DFT results

NaTlS [P3m1] by DFT-PBEsol -> electron band mass 0.22 m_0
AlBN$_{2}$ [No. 115] by DFT-PBEsol -> wavenumber of the lowest-lying optical phonon at the Brillouin zone centre (negative if imaginary) 230.7 cm^-1, average lattice thermal conductivity at 300 K 129.5 W/(m·K), lattice thermal conductivity κ$_{⊥}$ (normal to c) at 300 K 150.1 W/(m·K), c-axis κ$_{lat}$ at 300 K 88.35 W/(m·K), mean κ$_{lat}$ of the monoisotopic crystal at T = 300 K 132.9 W/(m·K)
CuAgSr$_{2}$As$_{2}$ [No. 187] by SevenNet-0 (machine-learned potential) -> wavenumber of the lowest-lying optical phonon at the Brillouin zone centre (negative if imaginary) 57.00 cm^-1
TiRuSi [P-62m] by DFT-PBEsol -> calculated E$_{gap}$ 0.00 eV
NiAl3 [Pmmm], -0.8% biaxial strain in the (001) plane by DFT (r2SCAN) -> DOS near E$_{F}$ (about ±0.2 eV) 0.368 states/eV per atom, Fermi-surface average of v$_{F}$ 8.071 10⁵ m/s, strain energy per atom 0.002 meV atom⁻¹, mean in-plane stress (negative in compression) -0.341 GPa
PrLaS$_{2}$Cl$_{2}$ [No. 99], 1/1 superlattice by DFT-PBEsol -> DOS near E$_{F}$ (about ±0.4 eV) 0.903 states/eV per atom, spin polarization P close to the Fermi level 99.72 %, highest spin magnetic moment among all atomic sites 1.927 Bohr magnetons
film of silver (111) on nickel disilicide (111) (fluorite structure) by r²SCAN+rVV10 -> work of interfacial separation per unit area 2.03 J m⁻², W$_{adh}$ (upper limit 2 × metal surface energy) 2.03 J m⁻², equilibrium wetting angle θ$_{eq}$ 50 °, interface distance d$_{int}$ 2.12 Å
BaAuSnGe2 [I4mm] by DFT (r2SCAN) -> interband ε$_{2}$ at 3 eV 15, interband ε$_{2}$ at 5 eV 7.0
AuBi3 [P21/m] by r²SCAN+rVV10 -> interband ε$_{2}$ at 3 eV 13, interband ε$_{2}$ at 5 eV 3.6
SrCa2La [R-3m] by DFT (r2SCAN) -> ρλ along the worst axis 44.8 ×10⁻¹⁶ Ω m²
Ir$_{2}$USi$_{2}$ [No. 129], (100) surface plane, 4.1 Å thick film by hybrid DFT (HSE06) (remark: not the ground state) -> magnetic moment 0.44 Bohr magnetons per atom
C$_{14}$H$_{20}$N$_{2}$NaO$_{2}$P [No. 9], V$_{\mathrm{N}}^{0}$ defect, under N-rich growth conditions, 4a site at x = 0.45, y = 0.53, z = 0.14 by r²SCAN+rVV10 -> ΔE$_{f}$ 2.93 eV
Al$_{2}$Cu$_{2}$Ni$_{3}$ [No. 12] by DFT (r2SCAN) -> interband ε$_{2}$ at 3 eV 8.9, interband ε$_{2}$ at 5 eV 10
Rb$_{4}$OICl [No. 63] by r²SCAN+rVV10 shifted to the HSE06 gap -> calculated offset of the absorption onset above the band gap 0.64 eV, absorption threshold for vertical transitions at α = 10 μm⁻¹ 5.73 eV, direct contribution to the absorption coefficient at 589 nm 0.55 per μm, ideal PCE at 0.5 μm absorber thickness (direct transitions only) 12.6 %
SnPdS [No. 29] by DFT (r2SCAN) -> conduction-band effective mass along c 0.16 m_0, effective electron mass in the a direction 0.19 m_0, m$_{e}$* along b 0.26 m_0
Fe$_{8}$BaAs$_{4}$ [No. 87] by DFT (r2SCAN) -> magnetic moment 0.00 Bohr magnetons per atom
ZnGeP$_{2}$ [No. 115] by PBEsol on HSE06 bands + spin-orbit coupling (remark: doubtful) -> hole mobility within the (001) plane at 300 K 345.9 cm² V⁻¹ s⁻¹, hole drift mobility μ$_{p}$ (∥ c, T = 300 K) 372.3 cm² V⁻¹ s⁻¹, average μ$_{h}$ in the strain plane at 300 K 345.9 cm² V⁻¹ s⁻¹, μ$_{p}$ normal to the strained plane at 300 K 372.3 cm² V⁻¹ s⁻¹ [experiment: ZnGeP2 (I-42d): hole mobility = 20 cm²/(V s) (1e+11 carriers per cm³, 298 K), hole mobility = 20 cm²/(V s) (295 K), hole mobility = 20 cm²/(V s) (1e+13 carriers per cm³, p-type)]
MnIn2GeO6 [R3], Sb substituting for Mn, 1 in 4 by DFT (r2SCAN) -> lattice parameter a 5.353 Å, cell length c 14.39 Å, mean dopant–neighbour distance over the 3 closest atoms 2.069 Å, relative change in mean atomic volume 3.805 %
Tm$_{2}$BaS$_{4}$ [No. 62] by r²SCAN+rVV10 -> rms displacement u$_{rms}$ of S along [100] at T = 298 K 0.088 Å, rms vibrational amplitude of S in the b direction at 298 K 0.083 Å, root-mean-square displacement of sulfur along the c axis at 298 K 0.089 Å
In2O3 [Pbcn], +1.5% biaxial strain in the (001) plane by DFT-PBEsol -> wavenumber of the lowest-lying optical phonon at the Brillouin zone centre (negative if imaginary) 93.82 cm^-1
YbZn2Sb2 [P-3m1] by DFT (r2SCAN) -> Drude plasma frequency 1.7 eV, RMS Fermi speed 0.37 ×10⁶ m/s, logarithmic moment ω$_{ln}$ of the Eliashberg function 6.7 meV, α²F(ω)/ω-weighted RMS phonon energy 11 meV, EPC constant λ × second moment of the phonon energy ⟨ω²⟩ 14 meV², phonon energy ħω where cumulative λ(ω) reaches λ/2 6.1 meV
Zn$_{7}$AgCa$_{2}$ [No. 115] by DFT (r2SCAN) -> partial DOS of Ca 3d states at E$_{F}$ per eV and Ca atom 0.70, partial DOS of Ag 4d states at E$_{F}$ per eV and Ag atom 0.042, partial DOS of Zn 3d states at E$_{F}$ per eV and Zn atom 0.007
MgPd14Sn [P4/mmm] by DFT (r2SCAN) -> N(E$_{F}$) 1.05 per eV per atom
AgPtCl2F4 [C2/m] by hybrid DFT (HSE06) -> calculated E$_{g}$^dir 0.67 eV
BiAg$_{5}$Y$_{6}$ [No. 71] by DFT (r2SCAN) -> average Bader volume per Y atom 17.5 Å^3, average Bader volume per Ag atom 30.8 Å^3, average Bader volume per Bi atom 38.3 Å^3
BiZnPt [No. 216] by DFT (r2SCAN) -> number of 5d electrons per platinum atom in filled states 9.2, DOS-weighted average of E − E$_{F}$ over occupied Pt 5d states -3.53 eV, number of 3d electrons per zinc atom in filled states 10, DOS-weighted average of E − E$_{F}$ over occupied Zn 3d states -7.38 eV, number of 6s electrons per bismuth atom in filled states 1.9, DOS-weighted average of E − E$_{F}$ over occupied Bi 6s states -11.32 eV
Y$_{4}$Te$_{2}$SeS$_{4}$ [No. 12] by r²SCAN+rVV10 -> calculated E$_{gap}$ 1.66 eV
MgTi4InC2 [P-6m2], Pb substituting for Mg, 1 in 4 by DFT (r2SCAN) -> DOS near E$_{F}$ (about ±0.4 eV) 0.489 states/eV per atom
AlRbAs$_{2}$O$_{7}$ [No. 2] by DFT (r2SCAN) -> shortest As–O distance 1.66 Å, shortest Al–O distance 1.89 Å, shortest Rb–O distance 2.87 Å
Sn$_{6}$GaIn$_{8}$ [No. 148] by DFT (r2SCAN) -> EFG tensor eigenvalue V$_{zz}$ for Ga 4.81 ×10²¹ V/m², quadrupole asymmetry parameter for gallium 0.00, magnitude of the Ga quadrupole coupling constant 19.9 MHz, highest ν$_{NQR}$(Ga) 9.95 MHz, EFG tensor eigenvalue V$_{zz}$ for Sn 2.55 ×10²¹ V/m², quadrupole asymmetry parameter for tin 0.60
IrBi2 [P21/c] by r²SCAN + spin-orbit coupling (remark: The undoped crystal's own electrons and holes change the coefficient by 10 μV/K or more up to 10²⁰ per cm³ at 300 K, up to 10²⁰ at 600 K and up to 10²¹ at 900 K, and the second set's often at heavier doping and lower temperature too. Those values, of which some even have their sign reversed, hang on the overlap, and on giving electrons and holes the same relaxation time. HSE06 gives these bands a gap of 0.07 eV) -> thermoelectric power of the undoped crystal at 300 K with density-of-states scattering -61 μV K⁻¹, thermoelectric power of the undoped crystal at 600 K with density-of-states scattering -47 μV K⁻¹, thermoelectric power of the undoped crystal at 900 K with density-of-states scattering -35 μV K⁻¹
Ir$_{4}$BaB$_{4}$ [No. 86] by DFT (r2SCAN) -> magnitude of the B quadrupole coupling constant 1.32 MHz, highest ν$_{NQR}$(B) 0.725 MHz